Calculated properties

SCAN run on CaC2 (I4/mmm), at 10 GPa finished: volume per atom = 14.0 Å³ per atom; vs lab value: CaC2 (P-1) at ambient pressure: volume = 16.32 Å³/atom (diffraction)
LDA run on LiC (Immm) finished: volume per atom = 10.9 Å³ per atom; vs lab value: volume = 11.99 Å³/atom (diffraction)
PBEsol run on CrMo3 (Fm-3m) finished: volume per atom = 14.4 Å³ per atom
PET-OMAD-S (machine-learned potential) run on zinc blende AlP (#216), (110) plane strained biaxially by -0.8% finished: volume per atom = 20.3 Å³ per atom
PBE run on LaMg3 (Fm-3m) finished: volume per atom = 26.5 Å³ per atom; vs lab value: volume = 26.29 Å³/atom (diffraction)
PW91 run on InGaN2 (P-4m2) finished: volume per atom = 13.8 Å³ per atom
r2SCAN run on Li2 O6 Ti1 W1 (#7) finished: volume per atom = 10.0 Å³ per atom
PBE run on Hg1 Mg1 Se1 Te1 (#160) finished: volume per atom = 32.0 Å³ per atom
r2SCAN run on Be1 Na2 O12 Si5 (#82) finished: volume per atom = 12.9 Å³ per atom
r2SCAN+D3 run on SbAsBr6 (P31c) finished: volume per atom = 35.2 Å³ per atom
r2SCAN run on Al1 Li2 Zn1 (#216), superlattice period 1 + 1 finished: volume per atom = 14.7 Å³ per atom
PBE run on Sc2CoSb4 (P-4m2) finished: volume per atom = 22.9 Å³ per atom
r2SCAN run on cubic Mg2Sn finished: volume per atom = 25.8 Å³ per atom; vs lab value: volume = 25.73 Å³/atom (diffraction)
r2SCAN run on Ru2 Si2 U1 (#139) finished: volume per atom = 16.6 Å³ per atom; vs lab value: volume = 16.37 Å³/atom (diffraction)
r2SCAN run on zinc blende ZnS, (001) plane strained biaxially by +2.4% finished: volume per atom = 19.9 Å³ per atom; vs lab value: unstrained ZnS (F-43m): volume = 19.84 Å³/atom (diffraction)
r2SCAN run on La1 Si1 Y2 (#164) finished: volume per atom = 33.0 Å³ per atom
r2SCAN run on B1 Ir1 Pt1 (#70) finished: volume per atom = 12.8 Å³ per atom
SevenNet-l3i5 (machine-learned potential) run on D022-TiGa3, (001) plane strained biaxially by -0.5% finished: volume per atom = 15.9 Å³ per atom; vs lab value: unstrained TiGa3 (I4/mmm): volume = 15.75 Å³/atom (diffraction)
HSE06 run on KScO2 (R-3m) finished: volume per atom = 13.7 Å³ per atom
r2SCAN run on YMnAsO (P4/nmm) finished: volume per atom = 17.2 Å³ per atom
r2SCAN run on Be1 Si1 Sr1 (#187) finished: volume per atom = 21.6 Å³ per atom
r2SCAN run on monoclinic WO3 (#14) finished: volume per atom = 13.4 Å³ per atom; vs lab value: volume = 13.24 Å³/atom (diffraction)
WC run on Al1 C1 Ti1 W1 (#186) finished: volume per atom = 13.3 Å³ per atom
r2SCAN run on Br2 Cs1 O6 Rb1 (#160) finished: volume per atom = 19.1 Å³ per atom